Computed values

When RbB3O5 (P212121) is measured, the volume is 12.39 Å³/atom (diffraction). We ran r2SCAN on RbB3O5 in Cc and found that its V/N is 12 Å³ per atom.

We ran PBEsol+DMFT at 600 K with no U on the anions, paramagnetic on Na2FeO3 in C2/m (double counting: following, kelvin: 600) and found that its paramagnetic DMFT band gap is 0.7 eV, its largest long-lived local moment of the paramagnet along a single axis from dynamical mean-field theory is 3.7 Bohr magnetons and its largest unscreened (instantaneous) local moment along one axis within DMFT is 3.86 Bohr magnetons.

In experiments on CaO (Fm-3m) at ambient pressure, the volume is 13.94 Å³/atom (298 K, diffraction). We ran PBE+D3(BJ) on rock-salt CaO in Fm-3m (at 15 GPa) and found that its V/N is 12 Å³ per atom.

As measured, BN (F-43m) at ambient pressure has a volume of 5.91 Å³/atom (diffraction). We ran r2SCAN on c-boron nitride (pressurized to 2 GPa) and found that its V/N is 6 Å³ per atom.

We ran PBE on Tl2PdCl4 in P4/mmm and found that its calculated density is 4.77 g/cm³, its energy above the convex hull of competing phases is -25 meV/atom and its cohesive energy is 2.80 eV atom⁻¹.

When pyrochlore lanthanum dititanate is calculated with PBEsol (remark: without LO-TO splitting), the highest-frequency Γ mode without LO–TO splitting is 709 cm^-1.

When KCd2TlSn in P4/nmm is calculated with r2SCAN, the calculated density is 6.56 g/cm³, the energy above the convex hull of competing phases is 38 meV/atom, the cohesive energy is 1.79 eV atom⁻¹ and the DOS at the Fermi level is 0.43 per eV per atom.

When NaDyTi2O6 in P21/m is calculated with r2SCAN, the static k value is 127.